Calculated properties

Within r2SCAN+U, CuMnTaO6 (P4_2nm) is found to have an atomic volume of 10.3 Å³/atom.
Li4Sr3P4 (Immm) was studied in r2SCAN, where its atomic volume equals 20.0 Å³/atom.
Within r2SCAN, ScZrAu2 (P4/mmm) is found to have an atomic volume of 19.7 Å³/atom.
Within r2SCAN+rVV10, Cs3Ba2NpSe6 (C2/m) is found to have an atomic volume of 37.2 Å³/atom.
Within PET-OMat-S (machine-learned potential), RuNi2Pt2Pd (P4/mmm) (-1% biaxial strain in the (001) plane) is found to have an atomic volume of 13.6 Å³/atom.
C17H8Fe2O5 (P-1) was studied in r2SCAN+rVV10, where its atomic volume equals 10.8 Å³/atom.
MnPbAl2 (I4/mmm) was studied in LDA, where its atomic volume equals 17.2 Å³/atom.
KSr2BiF8 (I4/mmm) was studied in r2SCAN, where its atomic volume equals 16.2 Å³/atom.
Within PBEsol, TaAg2 (P6422) is found to have an atomic volume of 17.0 Å³/atom.
Within r2SCAN, Ba2InSi (Amm2) is found to have an atomic volume of 36.9 Å³/atom.
Within r2SCAN+rVV10, C14H30N2O14 (P-1) is found to have an atomic volume of 7.8 Å³/atom.
Experimentally, ZrGeO4 (I41/a) has a volume of 10.41 Å³/atom (diffraction). Within PBEsol, ZrGeO4 (I41/amd) is found to have an atomic volume of 11.7 Å³/atom.
Within r2SCAN, V2Au3 (I4/mmm) is found to have an atomic volume of 15.7 Å³/atom.
Within PET-OMat-S+D3(BJ) (machine-learned potential), Al5P2Sb3 (I-4m2) is found to have an atomic volume of 25.2 Å³/atom.
Within PET-OMat-S (machine-learned potential), CsSnTe3 (P-1) is found to have an atomic volume of 46.1 Å³/atom.
Y2Ir3Ga (R-3m) was studied in r2SCAN, where its atomic volume equals 17.8 Å³/atom.